Heusler Au2InPr by r²SCAN → reflectance at 450 nm 42 %, reflectance at 550 nm 67 %, reflectance at 633 nm 76 %, reflectance at 650 nm 77 %
glassy Ni67Ir22Ta11 (at.%) by r²SCAN (remark: a learned potential made the glass; some cells are partly ordered) → ρ 13.7 g/cm³
BaPb3S4 (Pm-3m) by an optimally tuned hybrid (PBE-based) → tuned short-range Hartree–Fock exchange fraction 25.2 %, Wannier spread Ω of the orbital used for tuning 2.62 Å²
La7Pt5 (C2/m) by r²SCAN → incompressibility 58 GPa
Ta2Te6W (C2/m) by r²SCAN+rVV10 → volume per atom 26.9 Å^3/atom
CuMn2O4 (Imma) by r²SCAN+U → hull distance 37 meV atom⁻¹, mass density 5.25 g/cm³ [observed: CuMn2O4 (Fd-3m): density = 5270 kg/m³]
Al3Fe4Mn (P4/mmm) by r²SCAN → ⟨q_Bader⟩(Mn) 0.26 e, ⟨q_Bader⟩(Fe) -0.80 e, ⟨q_Bader⟩(Al) 0.98 e
BaPaPN4 (P21/m) by r²SCAN → principal EFG component Vzz at the P site -1.41 ×10²¹ V/m², ηQ(P) 0.53
ZrMo3B2C2 (Amm2) by r²SCAN → number of electrons in occupied 4d states per Zr atom 2.9, number of electrons in occupied 4d states per Mo atom 5.0, centroid of the occupied Mo 4d PDOS (EF = 0) -3.62 eV, number of electrons in occupied 2p states per B atom 2.4, centroid of the occupied B 2p PDOS (EF = 0) -4.94 eV, number of electrons in occupied 2p states per C atom 3.2
strontium aluminate (P63) by r²SCAN → relative change in cell parameter a (%) for a relative volume change of 1% 0.27, Δc/c0 in percent at a ΔV/V0 of 1% 0.46
Zn5SeS4 (I-4m2), at 600 K by r²SCAN → frequency at 50% cumulative lattice thermal conductivity for 100 nm grains 62 1/cm, frequency at 90% cumulative lattice thermal conductivity for 100 nm grains 131 1/cm
wurtzite AlN (P63mc), Ca on Al's site next to Li on Al's site by HSE06 (remark: the host may rearrange around Ca_Al–Li_Al(+1)) → binding energy of the complex (isolated defects minus complex) for (Ca_Al-Li_Al)^1+ from Ca_Al^0 + Li_Al^1+ 1.29 eV
RbV3O8 (P21/m), electrons by r²SCAN+SOC → peak τ-scaled power factor σS²/τ at 300 K 6.6 ×10¹⁰ W/(m K² s), peak τ-scaled power factor σS²/τ at 600 K 10 ×10¹⁰ W/(m K² s), peak τ-scaled power factor σS²/τ at 900 K 11 ×10¹⁰ W/(m K² s)
Rb3CdPu2O9 (Cm) by r²SCAN → electron DOS mass mde 8.2 m₀, effective density of states at the conduction band edge at 300 K 5.9e+20 per cm³, gap to the next-higher conduction band in the same spin channel 0.06 eV, hole effective mass 19 m₀, m*_DOS,h 14 m₀, hole effective density of states (Nv) at 300 K 1.3e+21 per cm³
Ge3HfPRh6 (P-6m2) by r²SCAN → DOS at EF with SOC 0.46 per eV per atom
SrCa2Al4 (Immm) by r²SCAN → reflectance at 450 nm 49 %, reflectance at 550 nm 57 %, reflectance at 633 nm 64 %, reflectance at 650 nm 63 %
Cu5Mo (P4/mmm) by r²SCAN → N_4d(EF) of Mo in states/(eV·Mo atom) 1.04, N_3d(EF) of Cu in states/(eV·Cu atom) 0.13
Cs2NpSe4Y (P2/m) by r²SCAN+rVV10 → average QTAIM atomic volume of Cs 37.4 Å3, average QTAIM atomic volume of Y 15.7 Å3, average QTAIM atomic volume of Np 22.4 Å3, average QTAIM atomic volume of Se 37.8 Å3
ordered Ga0.25Al0.75N (R-3m), uniaxial [1-100] strain of +1.5% by MN15-L → computed bandgap energy 4.37 eV [observed: Ga0.25Al0.75N (alloy, wurtzite, P63mc): band gap = 5.25 eV (film, 300 K, deep-UV photoluminescence)]
C2GeSiSn4 (Pm), at a pressure of 8 GPa by r²SCAN → average DOS within approximately ±0.2 eV of the Fermi level 0.208 states/eV per atom
scandium chloride (R-3) by r²SCAN+rVV10 → phonon free energy Fph(50 K) 35 meV atom⁻¹, phonon free energy Fph(100 K) 31 meV atom⁻¹, phonon free energy Fph(200 K) 13 meV atom⁻¹, phonon free energy Fph(298 K) -16 meV atom⁻¹, phonon free energy Fph(600 K) -145 meV atom⁻¹, phonon free energy Fph(1000 K) -376 meV atom⁻¹
CuLa2Zn2 (C2/m) by r²SCAN → volume per atom 23.2 Å^3/atom
HfZr2C3 (I4/mmm) by SevenNet-l3i5 (machine-learned potential) → formation energy from the elements -0.91 eV per atom
α-tin tungstate, (210) facet by r²SCAN+U (remark: perhaps lowered by a distortion) → E_surf 0.45 J/m^2
NiAu5 (Cmmm) by r²SCAN → inverse volume compressibility 148 GPa
GeSc5Te5 (C2/m) by r²SCAN+rVV10 → ⟨q_Bader⟩(Sc) 1.62 e, ⟨q_Bader⟩(Ge) -1.92 e, ⟨q_Bader⟩(Te) -1.24 e
hexagonal Al4C4Si, neutral point defect Vac_Al, 2b site (1/3, 2/3, 0.3), Al-rich conditions by r²SCAN → formation energy of the unrelaxed defect 5.87 eV, change in total magnetization 1.2 μ_B
CsSrInI6 (P312) by PBEsol → elastic stiffness c33 6.99 GPa, elastic stiffness c44 3.98 GPa, Hill-averaged Poisson ratio 0.375, speed of sound (longitudinal, polycrystalline) 1.687 km/s, transverse acoustic velocity vT in polycrystalline form 0.754 km/s, Debye temperature from elastic constants 68.22 K
Al2NiRh (Pmma) by r²SCAN → stiffness coefficient c44 124 GPa, stiffness coefficient c55 11.7 GPa, stiffness coefficient c66 128 GPa
Br6CsNaNb (P-31c) by HSE06 → computed min. direct gap 1.45 eV
YVCo3 (P4/nmm) by r²SCAN → volume per atom 15.4 Å^3/atom
Ag3AsSe4 (Pmn21) by r²SCAN+rVV10 shifted to the HSE06 gap → computed absorption edge offset above Eg 0.12 eV, direct absorption onset at α = 10 μm⁻¹ 1.88 eV, direct absorption coefficient at 589 nm 21 per μm, ideal solar cell efficiency η (thickness L = 0.5 μm, direct absorption) 26.5 %